Simulation summary

SrAgGa3 (Cmcm) by r2SCAN → volume-normalized absorption cross section of a small nanosphere in water (400–700 nm) 17 μm²/μm³, volume-normalized absorption cross section of a small nanosphere in water (700–1350 nm) 5.1 μm²/μm³
BiAsS3 (Pnma) by r²SCAN+rVV10 → Pugh ratio (K/G) 2.09, longitudinal sound velocity 2.94 km s⁻¹, shear-wave speed c_s 1.59 km s⁻¹, Debye velocity 1.78 km s⁻¹, Debye temp. 185 K, κ_min 0.42 W/(m·K)
Cs2SnSb2 (Ibam) by r²SCAN+rVV10 → density-of-states mass of conduction electrons 5.4 m_0, electron effective density of states (Nc) at 300 K 3.2e+20 cm^-3, energy of the next conduction band above the lowest one 0.00 eV, effective mass of holes 0.92 m_0, DOS effective mass m*_DOS (holes) 0.89 m_0, valence-band effective DOS at 300 K 2.1e+19 cm^-3
Rb5Br4Cl (I4/mmm) by r²SCAN+rVV10 → shortest Rb–Cl bond length 3.30 Å, shortest Rb–Br bond length 3.37 Å
Mn3Pd5Sn2 (R-3m) by r2SCAN → Fermi-level DOS including spin-orbit effects 0.41 per eV per atom
tetradymite (Bi2Te2S) (R-3m), shear strain of +2.25% between the [1-100] and [0001] directions by r²SCAN+rVV10 → calculated E_g 0.57 eV; vs observed: unstrained Bi2Te2S (R-3m): band gap 0.22 eV (polycrystal, from the Seebeck coefficient against temperature)
GaPSe2S2 (P222) by r²SCAN and r²SCAN+rVV10 → ε_∞ 4.76, ε_ionic 1.42, refractive index (RI) 2.18, Δn 0.167, optical reflectivity at photon energies below E_g 0.138, electronic contribution to the polarizability 21.3 Å³ per formula unit
half-Heusler YNiSb, (001) in-plane biaxial strain of -2.4% by LDA → strain energy 19.24 meV atom⁻¹, mean in-plane normal stress in the tension-positive convention -6.750 GPa
SrNb6O16 (Amm2), electrons by r²SCAN + SOC → S (600 K, doping 1e+18 cm⁻³) -648 μV K⁻¹, S (600 K, doping 1e+19 cm⁻³) -450 μV K⁻¹, S (600 K, doping 1e+20 cm⁻³) -257 μV K⁻¹, S (600 K, doping 1e+21 cm⁻³) -85 μV K⁻¹
ThOsH6 (R-3m), (10-10) in-plane biaxial strain of +3% by PBEsol → lowest zone-center optical phonon frequency (negative if imaginary) 58.03 cm^-1, one-third of the trace of the high-frequency dielectric tensor 9.539, mean long-wavelength refractive index 3.088
C12H24Br8Fe2N24Zn (P-3) by r²SCAN+rVV10 → number of electrons in occupied 3d states per Zn atom 10, VBM-referenced center of mass of the occupied Zn 3d partial DOS -4.26 eV, number of electrons in occupied 3d states per Fe atom 6.0, VBM-referenced center of mass of the occupied Fe 3d partial DOS -3.54 eV, number of electrons in occupied 2p states per C atom 2.9, VBM-referenced center of mass of the occupied C 2p partial DOS -5.39 eV
orthorhombic MgSiN2 (Pna21), at 6 GPa by AK13 → E_onset (α = 10 μm⁻¹) 6.936 eV, reflectance (589 nm) 9.987 %, real refractive index (589 nm) 1.924, optical extinction coefficient at a wavelength of 589 nm 0.000, real refractive index (193 nm) 2.425, optical extinction coefficient at a wavelength of 193 nm 0.008
NaTaN2 (I-42d) by r²SCAN+D3(BJ)-ATM → cell volume per atom 15.4 Å^3/atom
Bi2SeS2 (R-3m), (0001) surface, outermost layer S, subsurface Bi by r²SCAN+rVV10 → energy per unit area to cleave the crystal 17.8 meV/Å^2, azimuthally averaged tensile surface stress 0.1 N/m
Gd2HgO4 (P-3m1) by HSE06 → calculated E_g 3.68 eV
Sc2ZrPt9 (P4/mmm) by r2SCAN → C11 326 GPa, C12 176 GPa, C13 177 GPa, C33 323 GPa, C44 123 GPa, C66 122 GPa
Mg2Ag3Zn3 (Pmmm) by r2SCAN → Drude plasma energy ħΩ_p 8.06 eV, RMS Fermi velocity 12.9 ×10⁵ m/s, ρ_0λ product 10.2 ×10⁻¹⁶ Ω m², smallest intraband plasma frequency 7.74 eV, ω_p,max 8.27 eV, resistivity × MFP along the best axis 9.61 ×10⁻¹⁶ Ω m²
UNi5 (F-43m) by r2SCAN → crystallographic density D_x 11.71 g/cm^3, energy relative to competing phases 6 meV atom⁻¹, cohesive energy E_c 5.00 eV atom⁻¹, density of states at the Fermi level 0.60 per eV per atom; vs observed: density 11.3 g/cm³
PdRhO4 (P2_1/c) by r2SCAN → resistivity × MFP, worst axis 173 ×10⁻¹⁶ Ω m², degree of spin polarization of the current -100 %
Hg3AsS4Br (P63mc) by PBEsol → formation enthalpy -0.23 eV atom⁻¹
SrFe2(SeO3)4 (P2/m) by r²SCAN+U → E_above_hull 5 meV atom⁻¹, crystallographic density D_x 4.26 g/cm^3
TaMnFeIr (F-43m) by r2SCAN → Ta-site μ_spin magnitude (incl. SOC) 0.24 μB, Mn-site μ_spin magnitude (incl. SOC) 3.63 μB, Fe-site μ_spin magnitude (incl. SOC) 1.65 μB, Ir-site μ_spin magnitude (incl. SOC) 0.26 μB, spin contribution to the total magnetic moment with SOC 5.03 μB per formula unit
Fe3Pt4Al (Pmmm) by PBEsol → formation enthalpy -0.41 eV atom⁻¹
YTiIr2Al (I-4m2) by MACE-MPA-0 (machine-learned potential) → lowest zone-center optical phonon frequency (negative if imaginary) 95.18 cm^-1